{"formula": "NaTlBr2F2", "sg": "R-3m", "xc": "HSE06", "theoretical energy gap [eV]": 2.07}
{"formula": "monoclinic In3NAsSb", "sg": "No. 8", "xc": "AM05", "theoretical energy gap [eV]": 0.00}
{"formula": "HgB2C8N8", "sg": "P-3m1", "case": "-1.5% biaxial strain in the (0001) plane", "xc": "PBEsol0", "theoretical energy gap [eV]": 7.08}
{"formula": "tetragonal Rb2HfCl4Br2", "sg": "No. 139", "xc": "HSE06", "theoretical energy gap [eV]": 4.96}
{"formula": "monoclinic Rb2NaInCl4", "sg": "No. 10", "xc": "N12-SX", "theoretical energy gap [eV]": 3.92}
{"formula": "monoclinic Ga4Ge3O12", "sg": "No. 12", "xc": "HSE06", "theoretical energy gap [eV]": 3.94}
{"formula": "orthorhombic Ga2AlN3", "sg": "No. 44", "xc": "HSE06", "theoretical energy gap [eV]": 3.75, "measured": "Ga2AlN3 (alloy, P63mc): band gap 4.09 eV (film, photoluminescence peak)"}
{"formula": "monoclinic Y7Sc4AlN12", "sg": "No. 8", "xc": "r2SCANh", "theoretical energy gap [eV]": 1.49}